Within HSE06, Ga incorporated on the Ge sublattice (Ga(Ge)) in CdCu2GeSe2Te2 in #5 (site fraction 1/4) is found to have a calculated widest band gap in the vicinity of the Fermi level of 0.730 eV and a calculated E_gap (HOMO-LUMO) of 0.000 eV.

Within Boltzmann equation in PET-OMat, on a structure that the potential relaxed and DFT didn't, PbIn3Ni4Zr2Hf2Li3 in #160 (temperature: 300) is found to have a relative coherence contribution to the lattice thermal conductivity at room temperature (BTE, machine-learned potential) of 3.40 %, a relative contribution of four-phonon processes to the scattering of heat-carrying modes at room temperature, from the Boltzmann transport equation with a machine-learned potential of 5.4 %, a Λ_50 at room temperature (phonon BTE, MLIP) of 35.8 nm, a MLIP lattice thermal conductivity in the a direction at room temperature from the phonon BTE of 5.19 W/(m K), a b-axis lattice thermal conductivity at room temperature (machine-learned interatomic potential, phonon BTE) of 5.19 W/(m K) and a κ_ph ∥ c (300 K, BTE, ML potential) of 4.17 W/(m K).

LaSrAsTe in #160 was studied in r²SCAN+rVV10, where its average Sr vibrational frequency ω_av equals 112 cm-1, its average La vibrational frequency ω_av equals 106 cm-1, its average As vibrational frequency ω_av equals 136 cm-1 and its average Te vibrational frequency ω_av equals 95 cm-1.

ordered In0.75Al0.25Sb0.75As0.25 in #8 (uniaxial strain ε = -1.5% along [100]) was studied in mBJ, where its calculated E_g^dir equals 0.643 eV.

Within r²SCAN, Zn5Mg4Sc in #123 is found to have an optical dielectric constant (real part, 633 nm) of -19 and an Im(ε) at 633 nm of 19.

Pm incorporated on the Ga sublattice (Pm(Ga)) in Ga2SiSe in #122 (at the allowed chemical potentials that minimize its formation energy) was studied in r²SCAN with HSE06 band edges, where its defect formation energy at the valence band maximum (q = +2) equals 2.43 eV, its defect formation energy at the valence band maximum (q = +1) equals 2.97 eV, its defect formation energy at the valence band maximum (q = 0) equals 3.13 eV, its defect formation energy at the valence band maximum (q = -1) equals 5.14 eV and its defect formation energy at the valence band maximum (q = -2) equals 7.33 eV.

Bi2MgCaSr in #36 was studied in HSE06, where its calculated min. direct gap equals 0.87 eV, its calculated E_g^SOC equals 0.15 eV and its calculated direct band gap with SOC equals 0.41 eV.

NiAs-type PtSn in P63/mmc was studied in r²SCAN, where its lowest zone-center optical phonon frequency (negative if imaginary) equals 74.21 cm-1.

An O vacancy defect (v(O)) in amorphous ZrSiO (atomic ratio Zr:Si:O = 16.7:16.7:66.7) was studied in HSE06 (remark: this method missed its lab check; a learned potential made the glass; only 2 of 6 sites gave a value), where its 1σ site-to-site variation in the vertical trap level above E_V, charge state change 0 to -1 equals 0.05 eV.

PuBaRb2O5 in #71 was studied in r²SCAN, where its net magnetic moment μ equals 0.00 μB/atom.

ordered Cs0.5Rb0.5Po2 in #123 was studied in r²SCAN+rVV10, where its unscreened intraband plasma energy equals 6.55 eV, its lowest unscreened intraband plasma energy over electric-field directions equals 0.42 eV, its lowest plasmon energy equals 4.17 eV, its above-plasmon transparency window width equals 0.22 eV, its quasi-static Q_LSPR (−ε_1/ε_2) at 633 nm equals 12 and its α_s (opaque sample) equals 32 %.

An interstitial Ni atom (Ni(i)) in amorphous NbO (atomic ratio Nb:O = 28.6:71.4) (site average) was studied in r²SCAN (remark: the same calculation in HSE06 failed its lab check; a learned potential made the glass), where its trap level E_t − E_v (3+/2+) equals 0.82 eV, its trap level E_t − E_v (2+/1+) equals 2.63 eV, its trap level E_t − E_v (1+/0) equals 3.22 eV and its trap level E_t − E_v (4+/2+) equals 0.57 eV.

AgAuCl4 in C2/c was studied in optB86b-vdW, where its average volume per atom equals 24.2 Å³/atom. Experiment gives it a volume of 24.88 Å³/atom (diffraction).

CuAg4Si in #123 was studied in PBEsol, where its DOS within ~0.2 eV of E_F equals 0.373 states/eV per atom, its VRH shear modulus G equals 13.30 GPa, its Young's modulus (Voigt–Reuss–Hill average) equals 38.20 GPa, its elastic stiffness coefficient c11 equals 132.5 GPa, its elastic stiffness coefficient c12 equals 79.59 GPa and its elastic stiffness coefficient c13 equals 86.04 GPa.

Within r²SCAN, iridium ditelluride in #12 is found to have a bulk modulus K of 96 GPa. Measurements on IrTe2 (P-3m1) find a bulk modulus of 126 GPa.

Within r²SCAN, Sn2Ni3Ba in #194 is found to have an average Bader charge of Ba of 1.17 e, an average Bader charge of Ni of -0.29 e and an average Bader charge of Sn of -0.14 e.

Within r²SCAN+rVV10, Ag3NpI8 in R-3m is found to have a μ_0M of 0.055 T.

Within r²SCAN, Ba2ErRuO6 in Fm-3m is found to have an average Bader charge of Ba of 1.58 e, an average Bader charge of Er of 2.15 e, an average Bader charge of Ru of 2.14 e and an average Bader charge of O of -1.24 e.

HfAg2F6 in #189 was studied in r²SCAN, where its m*_DOS (electrons) equals 0.55 m0, its conduction-band effective DOS at room temperature equals 1e+19 cm⁻³, its energy difference between the first and second conduction bands equals 3.24 eV, its m_h* equals 12 m0, its m*_DOS,h equals 31 m0 and its effective density of states for holes at room temperature equals 4.2e+21 cm⁻³.

Im-3m W(100) on Fm-3m CaO(100) was studied in r²SCAN+rVV10, where its shortest film–substrate distance equals 2.34 Å and its interface dipole (ID) equals 3.72 eV.

LuHI2 in #194 was studied in r²SCAN+rVV10, where its formation energy per atom equals -1.28 eV/atom.

Within r²SCAN+U, Fe3OF5 in C2/m is found to have a net magnetic moment μ of 0.11 μB/atom.

The (111) facet of rock-salt lanthanum monotelluride in #225 (a half layer of Te termination above La) was studied in r²SCAN+rVV10, where its vertical relaxation of surface tellurium (negative towards the centre of the slab) equals -0.04 Å.

Ir3CoY2Si4 in #115 was studied in r²SCAN, where its resistivity × MFP, worst axis equals 37.1 ×10⁻¹⁶ Ω m².